DFT results

formula  space group  case  theory  remark  result  experiment
Hf4C3N  Pm-3m  -  PBEsol+SOC  -  resistivity at 300 K 14.0 μΩ cm  -
Hf(O2)(SO4)  Pnma  -  r2SCAN meta-GGA  -  hole mass (along b) 1.0 m_e  -
Mg6PdO8  Fm-3m  -  r2SCAN meta-GGA  -  volume 10.0 Å³ per atom  -
monoclinic NbAl<sub>6</sub>  C2/m, monoclinic  -  DFT (PBEsol)  -  lowest optical phonon at the zone centre (negative if imaginary) 116.5 cm⁻¹  -
NbAuAl2  P4/mmm  -  r2SCAN meta-GGA  metallic, and in good metals electrons carry most of the heat  bulk over shear modulus 2.05; longitudinal sound speed 5.38 km/s; transverse sound speed 2.92 km/s; mean sound speed 3.26 km/s; Debye temperature 384 K; minimum lattice thermal conductivity 0.98 W/(m K)  -
rhombohedral InAl<sub>2</sub>BAs<sub>4</sub>  R3m, rhombohedral  -  DFT (PBEsol)  -  volume 21.8 Å³ per atom  -
cubic VMnFeGa  F-43m, cubic  double counting: fixed, kelvin: 600  PBEsol+DMFT at 600 K with a fixed double counting  -  magnetic ions' share of the states at the poorer edge of the gap by DMFT, taken as 0 if there is no gap or a wide band sets it 0.00 %  -
monoclinic C<sub>10</sub>H<sub>8</sub>CaF<sub>4</sub>O<sub>6</sub>  C2/c, monoclinic  -  r2SCAN+rVV10 shifted to the HSE06 gap  -  refractive index at 589 nm (at 43° from c) 1.48; refractive index at 589 nm (along b) 1.64; refractive index at 589 nm (at 32° from a) 1.67  -
monoclinic Ag<sub>2</sub>ZnO<sub>2</sub>  C2/c, monoclinic  -  HSE06 hybrid DFT  -  theoretical least direct gap 1.38 eV  -
cubic TiV<sub>6</sub>CrRu<sub>8</sub>  Pm-3m, cubic  double counting: fixed, bands: r2scan, kelvin: 600  r2SCAN+DMFT at 600 K with a fixed double counting, paramagnetic  -  paramagnet's gap by DMFT 0.0 eV; lasting local moment by DMFT 2.80 μB; instantaneous local moment by DMFT 3.25 μB  -
rhombohedral ordered CdS<sub>0.2</sub>Se<sub>0.2</sub>Te<sub>0.6</sub>  R3m, rhombohedral  -  MACE-MPA-0 (machine-learned potential)  without LO-TO splitting  highest zone-center phonon frequency 243 cm⁻¹  -
monoclinic TlMnO<sub>3</sub>  C2/c, monoclinic  -  r2SCAN+U  -  net magnetic moment 0.00 μB per atom  -
hexagonal ScTe  P6<sub>3</sub>/mmc, hexagonal  +1.6% (0001) biaxial strain  DFT (PBEsol)  -  volume 24.7 Å³ per atom  unstrained ScTe (P63/mmc): volume = 24.71 Å³/atom (293 K, diffraction)
Zr(H2PO4)(PO4)·2H2O  P21  electrons  HSE06+SOC  The electrons are so heavy that they may hop rather than move in bands, which the calculation assumes  Seebeck coefficient at 300 K (doping 1e+18 per cm³) -704 μV/K; Seebeck coefficient at 300 K (doping 1e+19 per cm³) -506 μV/K; Seebeck coefficient at 300 K (doping 1e+20 per cm³) -307 μV/K; Seebeck coefficient at 300 K (doping 1e+21 per cm³) -120 μV/K  -
orthorhombic Mg<sub>7</sub>Pd<sub>2</sub>In<sub>2</sub>  Immm, orthorhombic  -  r2SCAN meta-GGA  -  reflectance (450 nm) 75 %; reflectance (550 nm) 68 %; reflectance (633 nm) 62 %; reflectance (650 nm) 61 %  -
a-Al-Mg-Si-O (cation ratio Al:Mg:Si = 50:29:21)  -  -  r2SCAN+rVV10  a learned potential made the glass  density 2.929 g/cm³; Young's modulus 119.476 GPa; mean coordination of the cations 4.432; mean bond length 1.842 Å; formation energy -3.105 eV/atom  -
orthorhombic ScNi<sub>5</sub>  Cmmm, orthorhombic  -  r2SCAN meta-GGA  -  colour CIELAB (L*) 81; colour CIELAB (a*) 1; colour CIELAB (b*) 4; colour CIELAB (C*) 4  -
delta-GaSe  P63mc  electrons  r2SCAN+SOC  -  Seebeck coefficient at 300 K (doping 1e+18 per cm³) -470 μV/K; Seebeck coefficient at 300 K (doping 1e+19 per cm³) -291 μV/K; Seebeck coefficient at 300 K (doping 1e+20 per cm³) -144 μV/K; Seebeck coefficient at 300 K (doping 1e+21 per cm³) -49 μV/K  -
a-Si<sub>32.4</sub>Al<sub>9.1</sub>O<sub>18.7</sub>N<sub>39.8</sub>  -  -  r2SCAN+rVV10  a learned potential made the glass; this method failed its lab check; its conductivities tend to be low  Allen-Feldman thermal conductivity (100 K) 0.479 W/(m K); Allen-Feldman thermal conductivity (150 K) 0.769 W/(m K); Allen-Feldman thermal conductivity (200 K) 0.992 W/(m K); Allen-Feldman thermal conductivity (250 K) 1.16 W/(m K); Allen-Feldman thermal conductivity (400 K) 1.46 W/(m K); Allen-Feldman thermal conductivity (500 K) 1.56 W/(m K)  -
tetragonal Sn (101) deposited on hexagonal Ti<sub>5</sub>Si<sub>3</sub> (10-11), fit 2  -  -  r2SCAN+rVV10  -  work of separation 2.57 J/m²; shortest distance across 2.73 Å; contact potential 0.535 eV  -
hexagonal HfAuGa  P-6m2, hexagonal  -  r2SCAN+SOC  The undoped crystal's own electrons and holes change the coefficient by 10 μV/K or more up to 10²¹ per cm³ at 300 K, up to 10²¹ at 600 K and up to 10²¹ at 900 K, and the second set's often at heavier doping and lower temperature too. Those values, of which some even have their sign reversed, hang on the overlap, and on giving electrons and holes the same relaxation time. HSE06 gives these bands no gap  undoped conductivity over relaxation time (300 K) 110 ×10¹⁸ per Ω m s; undoped conductivity over relaxation time (600 K) 110 ×10¹⁸ per Ω m s; undoped conductivity over relaxation time (900 K) 110 ×10¹⁸ per Ω m s  -
tetragonal LaIr<sub>4</sub>Si<sub>2</sub>  P4<sub>2</sub>/mnm, tetragonal  -  r2SCAN meta-GGA  -  absorption of a small sphere in water (400 to 700 nm) 11 μm²/μm³; absorption of a small sphere in water (700 to 1350 nm) 3.8 μm²/μm³  -
crystalline IrTa on a-HfSiO<sub>4</sub>  -  -  r2SCAN meta-GGA  a learned potential made the glass  work function of the parted electrode 4.507 eV; unrelaxed work of separation 2.637 J/m²  -
TaIr2Al3  P4/mmm  -  r2SCAN meta-GGA  -  volume 14.5 Å³ per atom  -